We ran rev-vdW-DF2 on PdPtS8Sn2 (P-1) and found that its calculated lowest direct bandgap is 0.953 eV.
When Ac2NaO6W (R-3) is calculated with r2SCAN+U shifted to the HSE06 gap, the calculated onset energy in excess of the band gap E_g is 0.18 eV, the optical absorption edge at 10 μm⁻¹ (direct transitions only) is 4.49 eV, the α at 589 nm (direct transitions only) is 4.9 per μm and the η_max of an ideal 0.5 μm thick solar cell (direct transitions only) is 9.9 %.
We ran DFT (PBEsol) on PdGeF6 (R-3m) (remark: doubtful) and found that its cell parameter a is 8.493 Å and its avg. NN distance at the Ge site (12 neighbors) is 2.800 Å.
When Na3O2PS2 (Pbca) is calculated with r2SCAN meta-GGA, the atomic volume is 18.0 Å³/atom. Experimentally, it has a volume of 18.17 Å³/atom (diffraction).
When Bi4CuLa2 (P-4m2) is calculated with r2SCAN+rVV10, the absorptive part of the interband relative permittivity at 0.5 eV is 41, the absorptive part of the interband relative permittivity at 0.75 eV is 31, the absorptive part of the interband relative permittivity at 1 eV is 19, the absorptive part of the interband relative permittivity at 1.25 eV is 11, the absorptive part of the interband relative permittivity at 1.5 eV is 7.9 and the absorptive part of the interband relative permittivity at 2 eV is 11.
When Y on Sr's site in SrSeO4 (P21/c) is calculated with r2SCAN with HSE06 band edges, the zero-phonon line energy E_ZPL for capture of a hole by the defect with charge -1 is 4.15 eV, the reorganization energy for hole capture by the q = -1 defect is 1.51 eV, the average phonon energy for hole capture in charge state -1 is 49 meV, the lower limit on the Huang–Rhys factor for hole capture by a center of charge -1 is 30.9, the classical nonradiative hole-trapping barrier (defect charge -1 before capture) is 1.16 eV and the emission maximum assuming radiative hole capture by a center of charge -1 is 2.64 eV.
We ran r2SCAN meta-GGA on CuGaPt6 (Fm-3m) and found that its electronic DOS at the Fermi energy is 0.99 per eV per atom.
When Sb substituting for Ge (Sb_Ge) in Ge4Lu6O17 (P2/c) (on the 4g position, fractional coordinates 0.28, 0.08, 0.23) is calculated with r2SCAN with HSE06 band edges (remark: further charges may be stable), the zero-phonon line energy E_ZPL for capture of a hole by the defect with charge -1 is 3.29 eV, the reorganization energy for hole capture by the q = -1 defect is 1.99 eV, the average phonon energy for hole capture in charge state -1 is 29 meV, the lower limit on the Huang–Rhys factor for hole capture by a center of charge -1 is 69.8, the classical nonradiative hole-trapping barrier (defect charge -1 before capture) is 0.21 eV and the emission maximum assuming radiative hole capture by a center of charge -1 is 1.30 eV.
We ran r2SCAN meta-GGA on BaCrTeO6 (C2) and found that its bulk modulus K is 99 GPa.
We ran r2SCAN meta-GGA on Zr3CP (Cmcm) and found that its mean density of states in a window of roughly ±0.2 eV centred on E_F is 0.389 states/eV per atom, its Hill shear modulus is 104.8 GPa, its VRH-averaged elastic modulus E is 259.7 GPa, its ν_H is 0.239, its aggregate compressional wave velocity V_P is 6.957 km s⁻¹ and its polycrystalline shear wave velocity is 4.074 km s⁻¹.
We ran r2SCAN meta-GGA on HgSiSr (P63/mmc) (+0.8% [0001] uniaxial strain) (remark: doubtful: the k-mesh, or the interpolation on it, may be too coarse; without LO-TO splitting) and found that its maximum zone-center phonon frequency (no LO-TO splitting) is 260 cm⁻¹.
We ran HSE06 + spin-orbit coupling on stannite Cu2CdSnS4 (I-42m) and found that its intrinsic Seebeck coefficient at 600 K with DOS scattering is -896 μV/K and its intrinsic Seebeck coefficient at 900 K with DOS scattering is -591 μV/K.
When C12H10CuN4O11 (P-1) is calculated with r2SCAN+rVV10, the mean Bader atomic volume of copper is 10.4 Å^3, the mean Bader atomic volume of carbon is 9.2 Å^3, the mean Bader atomic volume of oxygen is 15.7 Å^3, the mean Bader atomic volume of nitrogen is 9.3 Å^3 and the mean Bader atomic volume of hydrogen is 3.8 Å^3.
When I-42d CuBS2(110) on P-3m1 Sm2O2S(0001) is calculated with r2SCAN+rVV10, the interface separation energy is 0.442 J/m2, the shortest nearest-neighbor distance across the interface is 1.99 Å and the interface dipole is 0.545 eV.
When RbNaSiF6 (P312) is calculated with r2SCAN meta-GGA, the m*_DOS (electrons) is 0.62 m_e, the effective DOS N_c (T = 300 K) is 1.2e+19 cm⁻³, the energy separation to the next conduction band is 3.09 eV, the m*_DOS,h is 48 m_e, the effective density of states for holes at room temperature is 8.3e+21 cm⁻³ and the energy offset between the first and second valence bands is 0.00 eV.
We ran r2SCAN meta-GGA on Ge2Rh2Sc (I4/mmm) and found that its unscreened plasma energy of the conduction electrons is 4.12 eV, its lowest unscreened intraband plasma energy over electric-field directions is 3.45 eV, its lowest bulk plasmon energy is 16.77 eV, its solar absorptance of an opaque sample is 44 %, its visible transmittance T_vis at a film thickness of 10 nm is 27 % and its width of the hyperbolic region is 0.00 eV.
When the (110) surface of IrCu (P4/nmm) (7.7 Å film) is calculated with r2SCAN meta-GGA, the surface formation energy is 2.68 J/m2.
When C9H14Br4 (P-1) is calculated with r2SCAN+rVV10, the conduction-band effective mass is 13.00 m_e.
When Ca2Ge4Ir3Ti (P-4m2) is calculated with r2SCAN meta-GGA, the bare plasma frequency ω_pl is 4.31 eV, the v_F,rms is 4.81 ×10⁵ m/s, the product of electrical resistivity ρ and carrier mean free path λ is 13.6 ×10⁻¹⁶ Ω m², the min. plasma freq. is 2.19 eV, the maximum plasma frequency is 5.05 eV and the ρλ along the most favorable axis is 10.1 ×10⁻¹⁶ Ω m².
When Sr2Pd6ZnB (R-3m) is calculated with r2SCAN meta-GGA, the resistivity–mean free path product along the worst axis is 25.3 ×10⁻¹⁶ Ω m².
When Ag2AlGaSr (Imm2) is calculated with r2SCAN meta-GGA, the width of the hyperbolic region is 0.00 eV and the average interband contribution to Im(ε) in the 800–2500 nm range is 24.
We ran r2SCAN meta-GGA on Ni4PtW (F-43m) and found that its 11 component of the elastic stiffness tensor in Voigt notation is 434 GPa, its 12 component of the elastic stiffness tensor in Voigt notation is 196 GPa and its 44 component of the elastic stiffness tensor in Voigt notation is 141 GPa.
We ran r2SCAN meta-GGA on WPt3 (I4/mmm) and found that its calculated E_g is 0.00 eV.
When Pt2Sn (I4/mmm) is calculated with r2SCAN meta-GGA, the resistivity–mean free path product along the worst axis is 11.4 ×10⁻¹⁶ Ω m².